Within r²SCAN+rVV10, Cs2KBi2Br9 in P-3m1 is found to have a volume of 37.4 Å³/atom.
Sr2RuGa in R3m (at 4.5 GPa) was studied in OFR2, where its volume equals 28.0 Å³/atom.
Experiment gives TiCl3 (C2/m) a volume of 23.39 Å³/atom (diffraction). Within r²SCAN+U+rVV10, TiCl3 in C2/m is found to have a volume of 24.2 Å³/atom.
Within OFR2, WIr5 in Cmmm is found to have a volume of 14.4 Å³/atom.
GaAlPSb in Pmm2 was studied in r²SCAN, where its volume equals 24.5 Å³/atom.
In6AsP3Sb2 in P1 was studied in GGA-PBEsol, where its volume equals 28.7 Å³/atom.
Within r²SCAN, FeIrPd2 in I4/mmm is found to have a volume of 14.2 Å³/atom.
Within r²SCAN+U, Ni2TiO4 in Fd-3m is found to have a volume of 10.4 Å³/atom.
CoP2 in Pnnm was studied in r²SCAN, where its volume equals 13.0 Å³/atom.
Experiment gives CeSi (Pnma) a volume of 24.42 Å³/atom (diffraction). Within r²SCAN, CeSi in Pnma is found to have a volume of 24.4 Å³/atom.
Within r²SCAN, Zn5TeSe4 in Immm is found to have a volume of 19.8 Å³/atom.
Within r²SCAN, BaCaGaGe in Amm2 is found to have a volume of 30.8 Å³/atom.
Nb3Ru5Co4 in Pmmm was studied in HSE, where its volume equals 13.1 Å³/atom.
MoPd4Cu in Pmmm was studied in r²SCAN, where its volume equals 14.4 Å³/atom.
UCd2P2O10 in C2/m was studied in HISS, where its volume equals 14.4 Å³/atom.
FrAgCuPo2 in I-4m2 was studied in r²SCAN, where its volume equals 33.9 Å³/atom.
Within r²SCAN, Hf2N2Te in P-3m1 is found to have a volume of 16.3 Å³/atom.
Measurements on Ni3ZnGa3 (Ia-3d) find a volume of 13.33 Å³/atom (diffraction). Within r²SCAN, Ni3ZnGa3 in R-3m is found to have a volume of 13.1 Å³/atom.
Experiment gives unstrained AgAlSe2 (I-42d) a volume of 23.83 Å³/atom (diffraction). Within DFT-LDA, AgAlSe2 in P3m1 (-1% biaxial strain in the (0001) plane) is found to have a volume of 20.1 Å³/atom.
Within r²SCAN, ScZr6N8 in Fm-3m is found to have a volume of 12.5 Å³/atom.
InAl3As4 in Amm2 was studied in PET-OMAD-S+D3(BJ) (machine-learned potential), where its volume equals 23.4 Å³/atom.
MgAl2B6 in P6/mmm was studied in GGA-PBEsol, where its volume equals 8.7 Å³/atom.
Within DFT-LDA, LiYS2 in I4_1/amd (biaxially strained by -0.8% in the (001) plane) is found to have a volume of 19.0 Å³/atom.
In experiments on Sc6WO12 (R-3), the volume is 11.64 Å³/atom (diffraction). Sc6WO12 in R-3 was studied in vdW-DF2, where its volume equals 12.1 Å³/atom.